Computed values

Compound; Symmetry; System; Functional; Remark; Result; measured
chalcopyrite CuGaS2; I-42d; -; the RPA on formation and cohesion (on PBEsol's orbitals); -; "cohesive energy E_coh from ACFDT-RPA 3.53 eV per atom; formation energy from exact exchange plus RPA correlation (EXX+RPA) -0.72 eV per atom"; -
Mn6PtGa; No. 187; -; DFT (r2SCAN); -; magnetization M 0.97 μB per atom; -
rock-salt CsCl; No. 225; -; PET-OMAD-S (machine-learned potential); without LO-TO splitting; highest-frequency Γ mode without LO–TO splitting 96 cm^-1; CsCl (Pm-3m): highest zone-centre phonon 101 cm⁻¹ (film, far-infrared transmission)
LuInGaAlO6; No. 8; -1.2% [010] uniaxial strain; DFT (PBE); -; "directional harmonic mean hole mass ⟨1/mh*⟩⁻¹ 2.442 m_0; strain energy 1.109 meV per atom; uniaxial stress (tension positive) -2.242 GPa"; -
K3Bi4Te8; No. 164; compare: mixture; DFT (PBE); -; Eg (PBE) 0.00 eV; -
Nb2VCN2; No. 107; -; PET-OMAD-S (machine-learned potential); -; V/N 10.1 A^3/atom; -
W2CoIr4Ga; No. 123; -; DFT (r2SCAN); -; "G 149 GPa; Young's modulus (Y) 382 GPa"; -
AlCrF6; Fm-3m; -; DFT (PBE); -; "mass density 3.06 g/cm3; ΔE vs. competing phases 21 meV per atom; cohesive energy (E_coh) 4.88 eV per atom"; -